DFT results

| formula | symmetry | lab value | functional | mean atomic volume of the structure optimised with a machine-learned potential and not with DFT [Å^3/atom] | ΔEf with both energy and relaxation from an ML potential instead of DFT [eV per atom] | MLP-predicted formation energy with respect to competing phases for a structure relaxed by the MLP only, without DFT [meV per atom] |
|---|---|---|---|---|---|---|
| tetragonal La4O5Te | I-4m2 | - | a learned potential, on a structure that the potential relaxed and DFT didn't | 20.14 | -3.464 | 75 |
| monoclinic KCrF3 (potassium trifluorochromate(II)) | C2/m | volume = 14.55 Å³/atom (diffraction) | a learned potential, on a structure that the potential relaxed and DFT didn't | 14.26 | -2.856 | 12 |
| hexagonal Sc3Al3Ge2B | P-62m | - | a learned potential, on a structure that the potential relaxed and DFT didn't | 16.09 | -0.523 | 124 |
| hexagonal Lu2Ni2I | P6_3/mmc | - | a learned potential, on a structure that the potential relaxed and DFT didn't | 22.08 | -0.688 | 100 |